Simulation summary

B4F2O11Pr4 (#15) by r2SCAN meta-GGA (remark: 4f levels left out) -> bandgap pressure coefficient αP 27.7 meV/GPa, calculated hydrostatic deformation potential of the gap (dE_g/dlnV) -4.09 eV, calculated derivative of the smallest direct gap with respect to ln V -3.99 eV, bulk modulus of elasticity 148 GPa
rock-salt ClNa by r2SCAN meta-GGA -> bandgap pressure coefficient αP 154 meV/GPa, calculated hydrostatic deformation potential of the gap (dE_g/dlnV) -4.25 eV, calculated derivative of the smallest direct gap with respect to ln V -4.25 eV, bulk modulus of elasticity 27.5 GPa; vs expt.: bulk modulus = 26.6 GPa (4.2 K)